formula & method & unit cell volume \\
\hline
CaAlPt (Pnma, Z = 4, 293 K, diffraction) & experiment & 237.8 Å³, or 19.82 Å³ per atom \\
Ti(CoO2)2 (alloy, Fd-3m, 56 atoms per cell, powder XRD) & experiment & 603.4 Å³, or 10.77 Å³ per atom \\
CuClLaNb2O7 (orthorhombic layered perovskite, Pbam, 48 atoms per cell, 2 K, neutron powder diffraction) & experiment & 704.2 Å³, or 14.67 Å³ per atom \\
ScCuO2 (P63/mmc, Z = 2, 200 K, diffraction) & experiment & 102.2 Å³, or 12.78 Å³ per atom \\
MnCO3 (G0_1 (calcite type), R-3c, hexagonal axes, Z = 6) & experiment & 305.8 Å³, or 10.19 Å³ per atom \\
Sc2BC2 (I4/mmm, Z = 2, diffraction) & experiment & 118.1 Å³, or 11.81 Å³ per atom \\
CaCu3Ru4O12 (Im-3, 40 atoms per cell, 295 K, powder X-ray diffraction) & experiment & 408.7 Å³, or 10.22 Å³ per atom \\
Dy2V2O7 (Fd-3m, 88 atoms per cell, X-ray diffraction) & experiment & 1012 Å³, or 11.50 Å³ per atom \\